Task: estimate the r²SCAN+rVV10 with HSE06 band edges result for Fm-3m Al(111) on Pbcm PbO(100) (remark: this method failed a lab check: a barrier's change between two metals on one substrate).
Answer: electron Schottky barrier 0.934 eV and hole Schottky barrier 1.97 eV

Q: What does r²SCAN give for TiMoN2 [Imm2]?
A: The volume per atom is 9.8 Å3/atom.

Q: What does r²SCAN shifted to the HSE06 gap give for Rb2TcH9 [P-62m]?
A: The n(0) is 1.70, the ion-clamped dielectric constant is 2.90, the 589 nm refractive index is 1.73, the long-wavelength Δn is 0.001, the birefringence (λ = 589 nm) is 0.000 and the Abbe number is 36.

Q: What does HSE06 with spin–orbit coupling give for electrons in SrGaAlTe4 [P4/nbm]?
A: The Seebeck coefficient α for a doping density of 1e+18/cm³ at 900 K is -468 uV/K, the Seebeck coefficient α for a doping density of 1e+19/cm³ at 900 K is -275 uV/K and the Seebeck coefficient α for a doping density of 1e+20/cm³ at 900 K is -119 uV/K.

Q: What does r²SCAN give for Y3Sc2Mg2 [Cmmm]?
A: The smallest scandium–scandium separation d_min is 2.98 Å, the Sc–Mg nearest-neighbor distance is 3.25 Å, the Y–Sc nearest-neighbor distance is 3.37 Å and the smallest yttrium–yttrium separation d_min is 3.42 Å.

Q: What does PBEsol give for Na2ZnHfSeS3 [Cm]?
A: The formation energy per atom is -1.09 eV atom⁻¹.

Q: What does WC give for zincblende gallium monoarsenide [F-43m] ([001] axis strained uniaxially by +1.5%)?
A: The volume per atom is 23.1 Å3/atom.
As measured, unstrained GaAs (F-43m) has a volume of 22.59 Å³/atom (diffraction).

Task: estimate the r²SCAN result for a NaUP3O11(1 0 0) slab [P2_1/c] (terminated by 2 O over O).
Answer: position of filled surface states above the valence band edge 0.62 eV, onset of empty surface states below the bulk CB edge 0.64 eV and tensile surface stress τ averaged over in-plane directions -0.4 N/m

Q: What does r²SCAN give for La2AgSi [Amm2]?
A: The hyperbolic window width is 0.00 eV and the absorptive part ε2 of the interband dielectric function averaged from 800 to 2500 nm is 30.

Task: estimate the r²SCAN result for ScTiZnAl [I-4m2].
Answer: ħω_p 2.08 eV, Fermi-surface rms average of vF 2.78 ×10⁵ m/s, ρλ 35.5 ×10⁻¹⁶ Ω m², minimum unscreened plasma frequency 1.92 eV, largest principal plasma frequency 2.15 eV and resistivity–mean free path product along the best axis 31.3 ×10⁻¹⁶ Ω m²

Task: estimate the r²SCAN result for Sc4C2Bi [R-3m].
Answer: Sc 3d PDOS at EF (states/eV/Sc atom) 0.41, C 2p PDOS at EF (states/eV/C atom) 0.020, Bi 6s PDOS at EF (states/eV/Bi atom) 0.013 and Bi 6p PDOS at EF (states/eV/Bi atom) 0.26

Task: estimate the HSE06 result for Ge3Si [Pmc2_1].
Answer: formation energy per atom 0.03 eV atom⁻¹

Q: What does r²SCAN with spin–orbit coupling give for conduction electrons in CdZnGe2As4 [I-4] (remark: The undoped crystal's own electrons and holes change the coefficient by 10 μV/K or more up to 10¹⁸ per cm³ at 600 K and up to 10¹⁸ at 900 K, and the second set's often at heavier doping and lower temperature too. Those values hang on the gap, and on giving electrons and holes the same relaxation time. r2SCAN usually makes a gap too narrow. HSE06 gives these bands a gap of 0.69 eV)?
A: The maximum power factor divided by relaxation time at 300 K is 0.79 ×10¹⁰ W/(m K² s), the maximum power factor divided by relaxation time at 600 K is 5.3 ×10¹⁰ W/(m K² s) and the maximum power factor divided by relaxation time at 900 K is 16 ×10¹⁰ W/(m K² s).

Q: What does r²SCAN give for Nb6IrSn [Pm-3]?
A: The volume per atom is 17.8 Å3/atom.

Q: What does DD-RSH-CAM give for Na5NpO6 [C2/m] (+1.5% equibiaxial strain in (100))?
A: The computed bandgap is 5.63 eV.

Task: estimate the r²SCAN result for Fe13Si3 [Pm-3m].
Answer: volume per atom 11.3 Å3/atom